Calculated properties

SnW(PO4)2 in C2/m, #12 by r²SCAN+U -> cell volume per atom 13.4 Å^3/atom
C9H12BrNO3S in P-1, #2 by r²SCAN+rVV10 -> cell volume per atom 9.4 Å^3/atom
Ni2PdZn3 in P4/mmm, #123 by DFT (r2SCAN) -> cell volume per atom 12.4 Å^3/atom
Co7Ni3 in C2/m, #12 by N12 -> cell volume per atom 10.4 Å^3/atom
Ba2SnTiO6 in Fm-3m, -4.5% uniaxial strain along [110] by PET-MAD-S 1.6 (machine-learned potential) -> cell volume per atom 13.1 Å^3/atom
Re2MoS5Se in Cm, #8 by PET-OMAD-S+D3(BJ) (machine-learned potential) -> cell volume per atom 16.7 Å^3/atom
Y2Se3 in Ia-3 by DFT (r2SCAN) -> cell volume per atom 29.1 Å^3/atom
Na2MgHgF6 in R3, #146, R3 ordering, 50% unlike pairs by PET-MAD-S 1.6 (machine-learned potential) -> cell volume per atom 12.9 Å^3/atom
Hg4ZnSe2Te3 in R3m, #160 by DFT (r2SCAN) -> cell volume per atom 31.7 Å^3/atom
ZrTaC2 in P-3m1 by r²SCAN+rVV10 -> cell volume per atom 12.0 Å^3/atom
Li2MgNi3H9 in P-3m1 by vdW-DF-C09 -> cell volume per atom 6.9 Å^3/atom
Lu3C2 in P-3m1, #164 by hybrid DFT (HSE06) -> cell volume per atom 19.6 Å^3/atom
Co5Ni4Rh in P1 by DFT (r2SCAN) -> cell volume per atom 11.0 Å^3/atom
tetrachloroplumbane in C2/c, #15, at p = 3 GPa by HSE06+D3(BJ) -> cell volume per atom 25.1 Å^3/atom [measured: PbCl4 (C2/c) at ambient pressure: volume 30.40 Å³/atom (150 K, diffraction)]
AgCu2O4 in P-1 by DFT (r2SCAN) -> cell volume per atom 12.3 Å^3/atom
Mg4YSe5 in I4/mmm, #139 by PET-OMAD-S (machine-learned potential) -> cell volume per atom 21.3 Å^3/atom
CdB2SiO6 in R-3, #148 by SevenNet-0 (machine-learned potential) -> cell volume per atom 9.5 Å^3/atom
NaAgO2 in C2/m by DFT (r2SCAN) -> cell volume per atom 12.9 Å^3/atom
S in Cmcm, at 2 GPa by HSE06+D3 -> cell volume per atom 22.1 Å^3/atom [measured: S (Fddd) at ambient pressure: volume 25.76 Å³/atom (298 K, diffraction)]
K2TlTaSe4 in I-42m, #121, -3.6% isotropic strain within the (001) plane by DFT (r2SCAN) -> cell volume per atom 30.2 Å^3/atom
Ga2AlPSb2 in P3m1 by MS-PBEl -> cell volume per atom 26.6 Å^3/atom
In3GaS6 in P1, #1 by DFT (r2SCAN) -> cell volume per atom 25.7 Å^3/atom
AmSe2At2 in P-1, #2 by r²SCAN+rVV10 -> cell volume per atom 36.1 Å^3/atom
Mg6Sb2Te3 in I-4m2, #119 by r²SCAN+rVV10 -> cell volume per atom 31.4 Å^3/atom